According to r2SCANh, SnGa2GeS6 (Fdd2, #43) (at the r2SCAN+rVV10 geometry) has a calculated smallest direct gap of 2.14 eV.
According to HSE06, tungsten sulfide selenide (P-3m1, #164) has a calculated smallest direct gap of 2.15 eV and a calculated E_g^SOC of 1.29 eV. Experiment gives WSeS (P3m1) an optical gap of 1.89 eV (film, 1 layer, 4 K, reflectance contrast and photoluminescence). Experiment gives WSeS (alloy, P63/mmc) an optical gap of 1.77 eV (1 layer, micro-photoluminescence peak).
At the HSE06 level, C6H4Cl2N2NiS (Pmma, #51) shows a calculated smallest direct gap of 2.98 eV.
According to HSE06, PrSeBr (P2_1/c, #14) (remark: 4f levels left out) has a calculated smallest direct gap of 3.03 eV.
At the HSE06 level, EuRb3Si2O7 (P6_3/mmc, #194) shows a calculated smallest direct gap of 3.25 eV.
At the HSE06 level, ZrSc2Rb2Te6 (C2/m, #12) shows a calculated smallest direct gap of 1.52 eV, a calculated E_g^SOC of 0.68 eV and a calculated spin-orbit-corrected direct band-gap energy of 1.17 eV.
According to r2SCAN+rVV10, Rb2InP2S7 (C2/m) has a calculated smallest direct gap of 2.27 eV. In the lab, Rb2InP2S7 (alpha, monoclinic P2_1/n, P21/c) shows a band gap of 3.23 eV (powder, 300 K, UV-vis diffuse reflectance).
According to HSE06, GaInZn3O6 (R3m, #160) has a calculated smallest direct gap of 2.80 eV.
At the r2SCAN+rVV10 level, GaAlCl4 (Pnna) shows a calculated smallest direct gap of 4.80 eV.
At the HSEsol level, CdSiO3 (P21/c) shows a calculated smallest direct gap of 4.46 eV. Experiment gives CdSiO3 (P21/c) a band gap of 5.1 eV (powder, 10 K, synchrotron UV-VUV luminescence excitation edge).
At the HSE06 level, KCdBr2F (P21/m) shows a calculated smallest direct gap of 4.62 eV and a calculated E_g^SOC of 4.39 eV.
According to HSE06, SbP5O15 (P2_1/m, #11) has a calculated smallest direct gap of 2.76 eV, a calculated E_g^SOC of 2.72 eV and a calculated spin-orbit-corrected direct band-gap energy of 2.77 eV.
At the HSE06 level, LaAc3O3(O2)3 (C2/m) (no spin) shows a calculated smallest direct gap of 5.13 eV and a ρ of 7.79 g cm⁻³.
At the r2SCAN+rVV10 level, C20H18B2N2O12 (P-1) shows a calculated smallest direct gap of 3.16 eV.
At the HSE06 level, RbAgCdS2 (Cmme) shows a calculated smallest direct gap of 2.96 eV and a calculated E_g^SOC of 2.74 eV.
At the r2SCAN+rVV10 level, BiCsTe2 (R-3m, #166) shows a calculated smallest direct gap of 1.62 eV.
At the HSE06 level, Y2NiB4O10 (P21/c) shows a calculated smallest direct gap of 5.68 eV.
According to r2SCAN+rVV10, PuCaTlBr6 (P-31c, #163) has a calculated smallest direct gap of 1.08 eV and a calculated E_g^SOC of 0.92 eV.
At the HSE06 level, Ti2Se3 (R-3c, #167) shows a calculated smallest direct gap of 0.42 eV.
At the HSE06 level, KTlZnB2O5 (P-1) shows a calculated smallest direct gap of 4.80 eV.
At the HSE06 level, CoP2F12 (P-1, #2) shows a calculated smallest direct gap of 5.35 eV.
According to r2SCAN+U+rVV10, Mn2BiKCl8 (P-1, #2) has a calculated smallest direct gap of 3.51 eV and a calculated E_g^SOC of 2.55 eV.
According to HSE06, AgPbUS4 (Imma) has a calculated smallest direct gap of 1.20 eV.
According to r2SCAN+U, Cu2NiO3 (Pmmn) has a calculated smallest direct gap of 1.31 eV.